Calculated properties

Mg2Er (Fd-3m) by HSE06 (remark: doubtful) → volume 25.7 Å³/atom [measured: Mg2Er (P63/mmc): volume 25.20 Å³/atom (diffraction)]
Sc3CuS (Cmcm, orthorhombic) by r²SCAN → volume 19.4 Å³/atom
rock-salt NaCl (Fm-3m, cubic) by LDA → volume 20.4 Å³/atom [measured: volume 22.43 Å³/atom (diffraction)]
Cs2TeI4Cl2 (I4/mmm) by r2SCAN+rVV10 → volume 40.4 Å³/atom